| Formula | Symmetry | Case | Functional | Remark | Result | experimental value |
|---|---|---|---|---|---|---|
| intermetallic Sc2ZrCu9 | R-3m | - | r2SCAN | - | stiffness coefficient c11 197 GPa; stiffness coefficient c12 106 GPa; stiffness coefficient c13 97.1 GPa; stiffness coefficient c33 210 GPa; stiffness coefficient c44 43.2 GPa; stiffness coefficient c14 5.8 GPa | - |
| GeIn2MgN4 | I-42m | - | HSE06 | without LO-TO splitting | highest-frequency Γ mode without LO–TO splitting 713 cm⁻¹ | - |
| zinc-blende AsGa | F-43m | ε_[001] = +3%, uniaxial | PET-OMat-S (machine-learned potential) | - | volume per atom 24 A^3/atom | unstrained AsGa (F-43m): volume 22.59 Å³/atom (diffraction) |
| intermetallic Sr2Zn5Ga | Cmcm | - | r2SCAN | - | L* 85; CIELAB a* -3; b* (CIELAB color) 10; CIE 1976 a,b chroma 10 | - |
| La2MgMnO6 | R-3 | - | r2SCAN+U | - | largest spin magnetic moment in an atom-centered sphere 2.57 μ_B | - |
| F5KSi (0001) | R3m | - | r2SCAN | - | surface energy σ 0.0 J m-2 | - |
| NaHgAsS4 | I-4 | - | r2SCAN+rVV10 | - | formation energy from the elements -0.4 eV atom⁻¹ | - |
| K2TeO2F4 | I4/m | - | r2SCAN | - | ΔE_hull 0.0 meV per atom; cohesive energy 3.69 eV atom⁻¹; theoretical density 3.39 g/cc; formation energy E_f calculated with spin–orbit coupling (SOC) -2.223 eV atom⁻¹ | - |
| Fr3Sb2Cl9 | P-3m1 | - | r2SCAN+rVV10 | - | ΔE_hull 0.0 meV per atom; theoretical density 4.43 g/cc; formation energy E_f calculated with spin–orbit coupling (SOC) -1.689 eV atom⁻¹ | - |
| Nd3SbSe2 (010) | Immm | - | RPBE | - | adsorption energy of atomic nitrogen at the GGA-RPBE level 0.84 eV | - |
| lanthanum palladium tin antimonide (LaPd2SnSb) | P4/nmm | - | r2SCAN | - | shear elastic modulus 31.2 GPa; Young's modulus 84.9 GPa; ν 0.36; theoretical density 8.68 g/cc; bulk modulus under hydrostatic loading 101 GPa | - |
| WC-type MoP(10-11) deposited on chalcopyrite AgGaTe2(110) | - | - | r2SCAN+rVV10 | this method failed a lab check: work of separation | interface separation energy 1.69 J m-2 | - |
| rock-salt SrS | Fm-3m | - | r2SCAN+rVV10 | - | formation energy from the elements -2.5 eV atom⁻¹ | formation enthalpy -108.1 kcal/mol (NaCl type) |
| magnesium chromium oxide (MgCr4O8) | R-3m | - | r2SCAN+U | - | volume per atom 11 A^3/atom | - |
| niobium iridium silicide (NbIrSi) | Pnma | - | PBEsol | - | calculated energy band gap 0.0 eV | - |
| titanium tin selenide (TiSnSe2) | P63/mmc | - | r2SCAN | - | magnetic moment 0.2 μB per atom | - |